Calculated properties

r2SCAN meta-GGA predicts that TbNi₄Si (Cmmm) (remark: 4f levels left out) has a calculated band gap of 0.00 eV.
GGA-PBEsol gives Mn3Fe3PdNi (Cmcm) (at 4.5 GPa) a calculated band gap of 0.00 eV.
r2SCAN+rVV10 gives Ag₃Cu₇ (P4/mmm) a calculated band gap of 0.00 eV.
r2SCAN meta-GGA predicts that NbNi2P2 (P-3m1) has a calculated band gap of 0.00 eV.
HSE06 hybrid DFT gives Cs₂TiI₆ (Fm-3m) a calculated band gap of 1.79 eV. Experiment gives Cs2TiI6 (Fm-3m) an optical gap of 1.02 eV (powder, indirect optical onset).
HSE06 hybrid DFT predicts that MgSe (Cmc2₁) has a calculated band gap of 3.66 eV. In experiments on MgSe (zinc blende, F-43m), the band gap is 4.05 eV (300 K).
r2SCAN+D3(BJ) gives C₁₄H₁₂N₂O₄ (P-1) (remark: doubtful: the cell may not be fully relaxed) a calculated band gap of 3.18 eV.
r2SCAN meta-GGA predicts that PtO₂ (Pa-3) has a calculated band gap of 0.00 eV. When PtO2 (P-3m1) is measured, the band gap is 1.8 eV (nanostructure, quoted from Jin et al.).